β-quartz germanium dioxide | HSE | calculated Eg (direct): 5.35 eV | calculated band gap with SOC: 5.28 eV [expt.: GeO2 (rutile, P42/mnm): band gap 4.68 eV, band gap 4.68 eV (10 K, optical absorption)]
RbEu(SeO4)2 (C2/m) | HSE | calculated Eg (direct): 3.47 eV
CsMgSbCl6 (P312, No. 149) | HSE | calculated Eg (direct): 4.44 eV | calculated band gap with SOC: 4.09 eV | calculated direct band gap with SOC: 4.10 eV
Fr2Np(AsO4)2 (I41/amd, No. 141) | r2SCAN+U | calculated Eg (direct): 1.97 eV | calculated band gap with SOC: 1.95 eV
Cu2S (P43212) | r2SCANh | calculated Eg (direct): 1.71 eV | mass density: 6.00 g/cm^3 | signed distance to the hull of all other phases (positive above): 10 meV/atom [expt.: density 5.93 g/cm³ (tetragonal, quenched high-pressure form, specific gravity); Cu2S (γ (chalcocite), P21/c): smallest direct gap 1.83 eV (film, 300 K, transmission and reflection)]
Ga2GeO5 (Pnnm) | r²SCAN | calculated Eg (direct): 3.29 eV
SrLaAl3O7 (Cmm2, No. 35) | HSE | calculated Eg (direct): 6.27 eV
Nd3CoAlS7 (P63, No. 173) | HSE (remark: 4f levels left out) | calculated Eg (direct): 2.03 eV